Calculated properties

r2SCAN+rVV10 with HSE06 band edges run on lanthanum oxytelluride (103) on a LuNiSb (110) substrate finished: valence-band offset (La2O2Te minus LuNiSb) = -1.24 eV, conduction-band offset (La2O2Te minus LuNiSb) = 1.04 eV
r²SCAN run on Sc2Mn4Co3C3 in C2/c, No. 15 finished: average Bader volume per Sc atom = 9.9 Å^3, average Bader volume per Mn atom = 10.1 Å^3, average Bader volume per Co atom = 15.6 Å^3, average Bader volume per C atom = 10.3 Å^3
r2SCAN with spin–orbit coupling run on CuMo2SbO8 in C2/c finished: spin splitting of the valence band = 0.00 meV, VB spin-splitting coefficient α = 0.00 eV Å, energy separation of the spin-split conduction bands = 0.00 meV, linear spin-splitting coefficient of the conduction band = 0.00 eV Å
r²SCAN run on TmPd2Si2 in I4/mmm, No. 139 finished: nearest-neighbour Si–Si distance = 2.29 Å, nearest-neighbour Pd–Si distance = 2.44 Å, nearest-neighbour Tm–Si distance = 3.12 Å
r²SCAN run on TiNbV2N4 in P4/mmm, No. 123, ε_biax = -1% in the (110) plane finished: lattice constant a = 2.988 Å, c = 8.364 Å, density = 6.643 g/cm3, average nearest-neighbor distance = 2.061 Å, shortest Ti nearest-neighbour distance = 2.049 Å, distance from Ti to its farthest first-shell neighbor = 2.129 Å
r²SCAN run on Ti5MnIr6 in Immm, No. 71 finished: near-Fermi-level density of states (DOS, window half-width ≈ 0.4 eV) = 0.562 states/eV per atom, electron spin polarization in an energy window around E_F = -15.95 %, maximum spin magnetic moment on a single atom = 3.424 Bohr magnetons
r2SCAN+rVV10 run on LiThBr5 in C2/c, No. 15 finished: effective electron mass m*_e (∥ [101]) = 9.0 m₀
r²SCAN run on YAg3Pd4O12 in Im-3 finished: 450 nm reflectance = 38 %, 550 nm reflectance = 45 %, 633 nm reflectance = 40 %, 650 nm reflectance = 39 %
r2SCAN+rVV10 run on K2CaThSe4 in P2/m, No. 10 finished: b-axis electron effective mass = 0.54 m₀, effective electron mass m*_e (∥ [101]) = 0.66 m₀, electron effective mass m_e* at 4° to [10−1] = 3.9 m₀
r2SCAN+rVV10 run on LiICl4 in P21/c finished: formation energy relative to the convex hull = 34 meV per atom, cohesion energy = 2.30 eV per atom, density = 3.01 g/cm3, formation energy with SOC = -0.913 eV per atom
HSE06 with spin–orbit coupling run on CaZr(BO3)2 in R-3, holes finished: 900 K Seebeck coefficient when doped to 1e+18 carriers per cubic centimeter = 836 uV/K, 900 K Seebeck coefficient when doped to 1e+19 carriers per cubic centimeter = 638 uV/K, 900 K Seebeck coefficient when doped to 1e+20 carriers per cubic centimeter = 439 uV/K, 900 K Seebeck coefficient when doped to 1e+21 carriers per cubic centimeter = 243 uV/K
r²SCAN run on K3NaRe2O9 in P6_3/mmc, No. 194 (remark: has imaginary modes) finished: high-frequency dielectric constant = 3.03, index of refraction = 1.74, refractive index anisotropy (Δn) = 0.062, reflectivity below the band gap = 0.073, electronic polarisability = 21.5 Å³ per formula unit, max. polar LO freq. = 936 1/cm
r2SCAN+rVV10 with HSE06 band edges run on InGa2As3 in Cc, No. 9, In on the Ga site (In_Ga), 4a site (0.5, 0.25, -0.0), most favorable growth conditions for the defect finished: E_form at the VBM (q = 0) = 0.08 eV
r²SCAN run on Ta5Fe in P4/mmm finished: log-log slope of magnetic moment versus volume = 2.67, inverse volume compressibility = 200 GPa
LDA run on PS in C2/c, No. 15, at 2 GPa finished: average volume per atom = 18.9 Å³/atom; vs lab value: PS (C2/c) at ambient pressure: volume 23.57 Å³/atom (diffraction)
r2SCAN+U run on MnGa2MoO6 in C2/c, No. 15 finished: elastic stiffness C44 = 70.5 GPa, elastic stiffness C55 = 60.9 GPa, elastic stiffness C66 = 44.3 GPa, elastic stiffness C15 = -1.3 GPa, elastic stiffness C25 = 10.2 GPa, elastic stiffness C35 = -6.4 GPa
r2SCAN+U run on perovskite LaNiO3 in R-3c, No. 167 finished: saturation magnetisation μ_0M_s = 0.20 T, Fermi-level spin polarization = 100 %
r²SCAN run on Hf2Mn4Ga3C3 in C2/c, No. 15 finished: electric field gradient V_zz at Hf = -3.54 ×10²¹ V/m², Hf-site field-gradient asymmetry parameter = 0.28, magnitude of e²qQ/h at the Hf site = 288 MHz, highest zero-field quadrupole resonance frequency of the Hf nuclei = 61.3 MHz
HSE06 run on Li2Tl2NpTe4 in C2/m, No. 12 finished: calculated lowest direct bandgap = 1.48 eV
r2SCAN+rVV10 with HSE06 band edges run on CdZnSe2 in Pmn2_1, No. 31, vacancy on the Se sublattice (V_Se), Wyckoff site 2a, x = 0, y = 0.1, z = 0.61 finished: zero-phonon transition energy for hole capture by the q = +1 defect = 0.98 eV, d_FC (hole capture, initial charge state +1) = 1.14 eV, ⟨ħω⟩ (h⁺ capture, initial q = +1) = 8 meV, lower bound on the HR factor for hole capture at charge +1 = 144.0, classical energy barrier for hole capture by multiphonon emission at charge +1 = 0.01 eV
r²SCAN run on Sc2Ti3Ge4 in P2_1/c, No. 14 finished: calculated bandgap energy = 0.00 eV
LDA run on Cd3Zn2SSe4 in R3m, No. 160 (remark: doubtful: it includes the strain energy of another functional's geometry) finished: E_f = -0.58 eV per atom
r2SCAN+rVV10 run on HgCdTe2 (001) [zincblende (100)] covered by hafnium (0001) (remark: this method failed a lab check: work of separation) finished: work of interfacial separation = 2.12 J m⁻²
r²SCAN run on B2 HfRu finished: Fermi-level density of states g(E_F) in the presence of SOC = 0.17 per eV per atom, SOC-corrected cohesive energy = 6.94 eV per atom